Y-Pd-Ag compound Y2PdAg [P4/mmm, #123] | PBEsol+DMFT | electronic heat capacity coefficient γ: 7.792 mJ/(mol K²)
RuAgO4 [I41/a] | PBEsol+DMFT | electronic heat capacity coefficient γ: 7.638 mJ/(mol K²)
Co3CuO [Pm-3m] | PBEsol+DMFT | electronic heat capacity coefficient γ: 155.55 mJ/(mol K²)
vanadium tin platinum selenide (VSn2PtSe8) [P3m1, #156], [0001] axis strained uniaxially by +1.6% | PBEsol+DMFT | electronic heat capacity coefficient γ: 59.18 mJ/(mol K²)
Mn4GeC2As [P-6m2, #187] | PBEsol+DMFT | electronic heat capacity coefficient γ: 125.60 mJ/(mol K²)
cobalt zinc silicide (Co2ZnSi) [Fm-3m, #225] | PBEsol+DMFT | electronic heat capacity coefficient γ: 7.040 mJ/(mol K²)
tantalum cobalt antimonide (TaCo2Sb2) [P-3m1, #164] | PBEsol+DMFT | electronic heat capacity coefficient γ: 9.410 mJ/(mol K²)
barium nickel zinc germanide (BaNiZnGe2) [F222, #22] | PBEsol+DMFT | electronic heat capacity coefficient γ: 6.310 mJ/(mol K²)
Ca-Ni-Pt-In compound Ca2NiPtIn4 [Amm2, #38] | PBEsol+DMFT | electronic heat capacity coefficient γ: 9.504 mJ/(mol K²)
zirconium cobalt carbide (ZrCoC) [P-62m, #189], (10-10) face, slab thickness = 10.3 Å | PBEsol+DMFT | electronic heat capacity coefficient γ: 11.487 mJ/(mol K²)
RuRh2Co [P4/mmm], (110) surface, 7.5 Å film | PBEsol+DMFT | electronic heat capacity coefficient γ: 46.52 mJ/(mol K²)
Ca-Ni-In compound CaNi2In2 [I4/mmm, #139] | PBEsol+DMFT | electronic heat capacity coefficient γ: 9.365 mJ/(mol K²)
Ni5SiAs [P4/mmm] | PBEsol+DMFT | electronic heat capacity coefficient γ: 11.116 mJ/(mol K²)
Y2FeAu [P4/mmm] | PBEsol+DMFT | electronic heat capacity coefficient γ: 13.436 mJ/(mol K²)
Ta-Fe-Ni compound TaFeNi2 [P4/mmm, #123] | PBEsol+DMFT | electronic heat capacity coefficient γ: 24.708 mJ/(mol K²)
Ru-Pt-Ni compound Ru3PtNi2 [Pmma, #51] | PBEsol+DMFT | electronic heat capacity coefficient γ: 26.940 mJ/(mol K²)
Mn-Fe-Ni compound Mn3Fe2Ni2 [Imm2, #44] | PBEsol+DMFT | electronic heat capacity coefficient γ: 60.711 mJ/(mol K²)
titanium carbide (TiC) [P-6m2, #187] | PBEsol+DMFT | electronic heat capacity coefficient γ: 0.658 mJ/(mol K²) [expt.: TiC (B1 (NaCl type), Fm-3m): Sommerfeld coefficient 0.51 mJ/(mol K²)]
iron silicide (Fe3Si) [P63/mmc, #194], (0001) face, slab thickness = 4.1 Å | PBEsol+DMFT | electronic heat capacity coefficient γ: 79.24 mJ/(mol K²)
nickel tin telluride (Ni2SnTe2) [P63/mmc, #194], freestanding sheet, 1L | PBEsol+DMFT | electronic heat capacity coefficient γ: 6.005 mJ/(mol K²)
Ta-Co compound Ta5Co [P4/mmm, #123] | PBEsol+DMFT | electronic heat capacity coefficient γ: 15.762 mJ/(mol K²)
LuNi2B2C [I4/mmm, #139], [001] axis strained uniaxially by +1% | PBEsol+DMFT | electronic heat capacity coefficient γ: 9.978 mJ/(mol K²) [expt.: LuNi2B2C (I4/mmm): Sommerfeld coefficient 20.58 mJ/(mol K²) (at low temperatures, by heat capacity in 9 T, on a polycrystal)]
Pd-Ni-Cu compound PdNiCu3 [C2/c, #15], using the PdAuCu3 cell parameters | PBEsol+DMFT | electronic heat capacity coefficient γ: 11.775 mJ/(mol K²)
Ru5Ni2Si2Ge2 [P3m1] | PBEsol+DMFT | electronic heat capacity coefficient γ: 24.79 mJ/(mol K²)